When CaHoV2O6 [P21] is calculated with r²SCAN+U, the formation energy is -3.1 eV atom⁻¹.

We ran r²SCAN on Cr23C6-type Fe23B6 [Fm-3m, No. 225] and found that its shear modulus G is 90 GPa and its Young's modulus is 234 GPa.

We ran r²SCAN on cubic Co2AuTe4 [Fd-3m, No. 227] and found that its unscreened Drude plasma energy is 3.10 eV, its lowest plasmon frequency is 17.74 eV, its onset of interband transitions is 0.49 eV, its solar absorptance αs (opaque) is 52 %, its visible light transmittance of a 10 nm film is 30 % and its interband ε2 averaged over 800–2500 nm is 20.

We ran r²SCAN on SrCdSbH [P3m1] and found that its calculated band-gap energy is 1.6 eV.

When P42/mnm ZnF2(100) on Fm-3m ZrO2(111) is calculated with r²SCAN+rVV10 with HSE06 band edges, the valence band offset (ZnF2 relative to ZrO2) is -1.73 eV and the conduction band offset (ZnF2 relative to ZrO2) is -0.57 eV.

We ran r²SCAN on rhombohedral CaHf2N2(01-18) [R-3m, No. 166] and found that its work function φ is 2.9 eV.

We ran r²SCAN on GdP5 [P21/m] and found that its CBM effective mass is 0.53 m0.

We ran WC on orthorhombic PtCuF4 [Immm, No. 71] (remark: doubtful: the smearing may have much effect on the result) and found that its largest local spin magnetic moment μ_spin is 0.000 μB.

When orthorhombic CsGdMgS3 [Cmcm, No. 63] is calculated with r²SCAN+U, at the ground state's structure, the estimated depth of the Ce³⁺ 5d level below the conduction band edge is 0.18 eV.

We ran r²SCAN on monoclinic Ti2NiPtSn2 [Pm, No. 6] and found that its single-crystal elastic constant C44 is 66.6 GPa, its single-crystal elastic constant C55 is 66.5 GPa, its single-crystal elastic constant C66 is 67.2 GPa, its single-crystal elastic constant C15 is -3.8 GPa, its single-crystal elastic constant C25 is 6.0 GPa and its single-crystal elastic constant C35 is 1.0 GPa.

When hexagonal Y2ZrIr3 [P6_3/mmc, No. 194] is calculated with r²SCAN (remark: metallic, and in good metals electrons carry most of the heat), the B/G is 3.45, the speed of sound (longitudinal) is 4.31 km s⁻¹, the transverse sound velocity is 1.97 km s⁻¹, the vm is 2.22 km s⁻¹, the Debye temperature (ΘD) is 246 K and the minimal lattice thermal conductivity (k_min) is 0.64 W/(m·K).

We ran r²SCAN on Zn13Al16 [I-43m] and found that its PDOS(EF) of zinc 3d orbitals per eV per atom of Zn is 0.011 and its PDOS(EF) of aluminum 3p orbitals per eV per atom of Al is 0.25.

When Fm-3m SrF2(110) on I-42d AgAlSe2(101) is calculated with r²SCAN+rVV10, the interface separation energy is 0.604 J/m^2, the shortest nearest-neighbour distance across the interface is 1.73 Å and the interface dipole is -1.57 eV.

When LaMg14Al [Amm2] is calculated with r²SCAN, the mean La Bader volume is 35.3 Å^3, the mean Mg Bader volume is 21.0 Å^3 and the mean Al Bader volume is 48.1 Å^3.

We ran HSE06 on monoclinic GaGeTe (gallium germanium telluride) [C2/m, No. 12] (+0.75% strain applied along the [100] axis) and found that its calculated band-gap energy is 0.8 eV.

When hexagonal MgZnO2 [P6_3mc, No. 186] is calculated with HSE06, the calculated minimum direct band gap is 3.425 eV. Measurements on MgZnO2 (alloy, P63mc) find a band gap of 4.5 eV (film).

We ran r²SCAN on rhombohedral Cs2Cu3IrF12 [R-3m, No. 166] and found that its Cu–F nearest-neighbor distance is 1.89 Å, its Ir–F nearest-neighbor distance is 1.95 Å and its Cs–F nearest-neighbor distance is 3.11 Å.

We ran r²SCAN on antifluorite potassium hexachloropalladate and found that its potassium electric field gradient (Vzz) is 0.00 ×10²¹ V/m², its palladium electric field gradient (Vzz) is 0.00 ×10²¹ V/m², its chlorine electric field gradient (Vzz) is 26.6 ×10²¹ V/m², its asymmetry parameter η of the Cl EFG tensor is 0.00, its absolute value of the nuclear quadrupole coupling constant of chlorine is 52.6 MHz and its highest zero-field quadrupole resonance frequency of the Cl nuclei is 26.3 MHz.

When monoclinic La2Be2O5 (lanthanum beryllate) [C2/c, No. 15] is calculated with r²SCAN, the single-crystal elastic constant C46 is -21.3 GPa.

When orthorhombic Ti2NbPt3 [Imma, No. 74] is calculated with r²SCAN, the shear modulus G is 102 GPa, the Young's modulus is 265 GPa, the Poisson's ratio is 0.30, the D_calc is 13.7 g/cm^3, the modulus of hydrostatic compression is 219 GPa and the elastic anisotropy index Aᵁ is 0.91.

When tetragonal Ba4Hf3O10 [I4/mmm, No. 139] (evaluated at temperature T = 300 K) is calculated with r²SCAN, the lattice thermal conductivity (kL) is 4.5 W/(m·K), the lattice contribution to thermal conductivity in the isotopically pure limit is 4.5 W/(m·K), the lattice thermal conductivity of a polycrystal with 100 nm grains is 3.5 W/(m·K), the lattice thermal diffusivity (D_lat) is 2.0 mm²/s, the CV per unit volume is 2.26 MJ/(m³ K) and the heat-capacity-weighted mean anharmonic linewidth relative to frequency (%) is 2.5.

We ran r²SCAN on tetragonal ScMg2Pd9 [P4/mmm, No. 123] and found that its single-crystal elastic constant C11 is 174 GPa, its single-crystal elastic constant C12 is 134 GPa, its single-crystal elastic constant C13 is 133 GPa, its single-crystal elastic constant C33 is 175 GPa, its single-crystal elastic constant C44 is 74.3 GPa and its single-crystal elastic constant C66 is 73.1 GPa.

When a neutral calcium vacancy in tetragonal Ca2AuZn4Si3 [P-4m2, No. 115] (Ca-rich limit) is calculated with r²SCAN, the defect formation enthalpy ΔHf is 3.1 eV.

We ran PET-OMAD-S (machine-learned potential) on hexagonal TiPdAl [P6_3/mmc, No. 194] (remark: without LO-TO splitting) and found that its highest phonon wavenumber at q = 0 (without LO–TO splitting) is 326 cm-1.

When a neutral platinum vacancy (next to 3 Se and 3 Te) in monoclinic PtSeTe [C2/m, No. 12] (supercell of 36 atoms) is calculated with HSE06+D3(BJ), the N(E) within ~0.4 eV of EF is 0.216 states/eV per atom.

When hexagonal KCoCl3 [P6_3/mmc, No. 194] is calculated with r²SCAN+U, the n(K 3p) per atom summed over filled states is 6.0, the centroid of the occupied K 3p PDOS (E_VBM = 0) is -12.23 eV, the n(Co 3d) per atom summed over filled states is 7.2, the centroid of the occupied Co 3d PDOS (E_VBM = 0) is -3.01 eV, the n(Cl 3p) per atom summed over filled states is 5.7 and the centroid of the occupied Cl 3p PDOS (E_VBM = 0) is -1.95 eV.

We ran r²SCAN on rhombohedral Sr2LuSbO6 [R-3, No. 148] and found that its energy above the convex hull is 0.0 meV atom⁻¹, its cohesive energy of the solid is 5.70 eV atom⁻¹, its D_calc is 6.85 g/cm^3 and its DFT+SOC formation energy is -2.941 eV atom⁻¹. In experiments on Sr2LuSbO6 (cubic, Fm-3m), the density is 6.9 g/cm³.

When triclinic Rb2CdCr2O8·2H2O [P-1, No. 2] is calculated with r²SCAN, the single-crystal elastic constant C44 is 9.1 GPa, the single-crystal elastic constant C55 is 20.9 GPa, the single-crystal elastic constant C66 is 11.2 GPa, the single-crystal elastic constant C14 is 4.1 GPa, the single-crystal elastic constant C15 is 2.3 GPa and the single-crystal elastic constant C16 is -7.5 GPa.

We ran r²SCAN on tetragonal MgGa2Al2 [I4/mmm, No. 139] and found that its NN Ga–Ga separation is 2.39 Å, its Ga–Al nearest-neighbor distance is 2.58 Å and its Mg–Ga nearest-neighbor distance is 3.14 Å.

We ran r²SCAN on cubic Ba4BiSn3O12 [Im-3m, No. 229] and found that its n(Sn 5s) per atom summed over filled states is 0.6, its mean energy of the filled tin 5s states measured from the Fermi level is -7.50 eV, its n(Sn 5p) per atom summed over filled states is 0.9, its mean energy of the filled tin 5p states measured from the Fermi level is -5.01 eV, its n(O 2p) per atom summed over filled states is 5.2 and its mean energy of the filled oxygen 2p states measured from the Fermi level is -3.07 eV.

We ran r²SCAN+rVV10 on monoclinic AgSn5Te6 [C2/m, No. 12] (remark: metallic, and in good metals electrons carry most of the heat) and found that its B/G is 2.40, its speed of sound (longitudinal) is 3.38 km s⁻¹, its transverse sound velocity is 1.75 km s⁻¹, its vm is 1.96 km s⁻¹, its Debye temperature (ΘD) is 187 K and its minimal lattice thermal conductivity (k_min) is 0.39 W/(m·K).

When monoclinic PdSiSe3 [C2/m, No. 12] is calculated with r²SCAN+rVV10, the shear modulus G is 12.5 GPa, the Young's modulus is 32.4 GPa, the Poisson's ratio is 0.29, the D_calc is 5.17 g/cm^3, the modulus of hydrostatic compression is 21.4 GPa and the elastic anisotropy index Aᵁ is 4.9.